Computed values

CaGa2 (10-10) surface (No. 194), 11.5 Å thick film by DFT-r2SCAN (remark: doubtful: the cells may differ in a second way, such as a distortion that only some of them made, so their differences needn't come from the stated change) -> electronic DOS in a window of about ±0.2 eV centered on the Fermi energy 0.599 states/eV per atom
ScTeI (No. 59), orbitals: I Sc Te by r2SCAN+D4 -> calculated smallest direct bandgap minus fundamental bandgap of an isolated layer 0.00 eV, monolayer ionization potential 5.49 eV, work function difference ΔΦ between the two faces of a free-standing layer 0.00 eV, calculated Eg(monolayer) − Eg(bulk) 0.12 eV, net magnetic moment per unit area of a freestanding monolayer 0 μB per nm²
Ca3Ti2Ir2O12 (No. 6) by r2SCAN+rVV10 -> D_calc 6.01 g/cm3, crystal binding energy relative to isolated atoms 5.93 eV atom⁻¹
W2RuPt (No. 25) by DFT-PBEsol -> cell volume per atom 15 Å³/atom
NaAlSe2 (No. 122) by DFT-r2SCAN -> D_calc 3.30 g/cm3, ΔE vs. competing phases -61 meV atom⁻¹, crystal binding energy relative to isolated atoms 3.66 eV atom⁻¹
HgBO2 (No. 14) by r2SCAN+rVV10 -> G 17 GPa, Young's modulus E 45 GPa
TlI (No. 63) by the Wannier-Mott model (on r2SCAN's masses and permittivity) (remark: by the Wannier-Mott model) -> calculated exciton binding energy included in the optical gap 0.06 eV
antifluorite Na2O, external pressure of 10 GPa by PBE+D3 -> cell volume per atom 12 Å³/atom; vs observed: Na2O (Fm-3m) at ambient pressure: volume 14.25 Å³/atom (diffraction)
Ga2TeSe (No. 156), atomically thin sheet, number of layers: 3 by PBE+D3(BJ) -> cleavage energy Ecl 0.3 J m-2
BaAl2Se4 (No. 125) by HSEsol -> formation energy from the elements -1.5 eV atom⁻¹
AgScS2 (No. 166) by MACE-MPA-0 (machine-learned potential) (remark: without LO-TO splitting) -> top zone-centre optical mode 287 cm-1
AlIn3N4 (No. 215) by MS2 (remark: doubtful) -> hole effective mass (harmonic mean over directions) 0.948 m_0
layered perovskite La2Ag2Ti3O10 by DFT-r2SCAN -> D_calc 6.24 g/cm3, ΔE vs. competing phases 38 meV atom⁻¹, crystal binding energy relative to isolated atoms 6.23 eV atom⁻¹
Mg3Al6Pb2C5 (No. 164), wavelength: 633, thickness: 10 by r2SCAN+rVV10, for the best-conducting or the mean polarisation -> energy of the lowest-lying plasmon mode for the most conducting or the mean polarization 1.78 eV, threshold energy for interband transitions to give ε″ = 1 (most conductive or averaged polarisation) 0.55 eV
Na3HSe (Pm-3m) by DFT-r2SCAN -> mh* along the heaviest direction 1.19 m_0, VB1–VB2 splitting at the VBM 1.64 eV, minimum CB to CB+1 separation ΔE_min around the CBM 2.68 eV, minimum VB1–VB2 splitting over states near the VBM 0.54 eV, valence-band complexity factor 8.9
HgSe (No. 79) by DFT-r2SCAN -> cell volume per atom 39 Å³/atom; vs observed: HgSe (F-43m): volume 27.98 Å³/atom (diffraction)